First-principles data

When CsCl-type BeNi is calculated with PBEsol, the cell length a is 2.584 angstrom, the density is 6.519 g cm⁻³ and the average nearest-neighbor distance is 2.237 angstrom. Experiment gives it a = 2.625 Å (B2) and a density of 6.252 g/cm³ (X-ray density).
When magnesium-doped CuAlO2 containing 50 mol% CuGaO2, with a dopant concentration of 10^20.14 cm⁻³, after growth in 10^−2 bar of hydrogen at 950 °C, copper share 1 and anion share 0.7 followed by annealing at 600 °C is calculated with r2SCAN (remark: hydrogen from H2 or its compound with the anion, whichever gives it the lower chemical potential; in holes, at the solubility limit), the log₁₀(doping limit/cm⁻³) is 20.99.
When SrMnZnGe2 (I-4m2) is calculated with r2SCAN, the volume per atom is 20 Å³/atom.
When Rb2MgSiS4 (I-42m) (start: r²SCAN) is calculated with G₀W₀@r2SCAN, the min. E_g^dir (G0W0, r2SCAN start) is 5.84 eV and the difference between the direct and fundamental band gaps (G0W0 from r2SCAN) is 0.07 eV.
We ran PBEsol on orthorhombic B2AlNP2 (Imm2, No. 44) and found that its density is 3.000 g cm⁻³, its average nearest-neighbor distance is 1.870 angstrom, its cell length a is 3.100 angstrom, its cell parameter along the b axis is 3.223 angstrom, its cell parameter along the c axis is 13.80 angstrom and its B-site bond length averaged over the 4 nearest neighbours is 1.899 angstrom.
We ran r2SCAN on tetragonal LiNiN (P4/mmm, No. 123) and found that its density is 4.14 g cm⁻³, its formation energy with respect to competing phases is 156 meV atom⁻¹ and its cohesive energy is 3.82 eV/atom.
When a 2D form of InGaSSe (bilayer, 180° twist, Se on top of Ga) is calculated with PBE+D3(BJ), the bilayer binding energy is 0.286 J m-2.
We ran r2SCAN on tetragonal Hf3In4 (P4/mbm, No. 127) and found that its magnetic moment per atom is 0.0 μ_B/atom.
We ran r2SCAN on trigonal EuCd2Sb2 (P-3m1, No. 164) and found that its density is 6.89 g cm⁻³, its formation energy with respect to competing phases is -57 meV atom⁻¹, its cohesive energy is 2.52 eV/atom and its total DOS at the Fermi energy is 0.06 per eV per atom.
When cubic NaLi2Sb (Fm-3m, No. 225) is calculated with r2SCAN, the formation energy per atom is -0.7 eV/atom.
When tetragonal ruthenium disulfide (RuS2) (P42/mnm, No. 136) is calculated with r2SCAN+D3(BJ), the volume per atom is 17 Å³/atom. In the lab, RuS2 (Pa-3) shows a volume of 14.72 Å³/atom (diffraction).
When zinc-blende indium phosphide (F-43m, No. 216) is calculated with PBE, the volume per atom is 26 Å³/atom. In experiments on InP (F-43m), the volume is 25.03 Å³/atom (diffraction).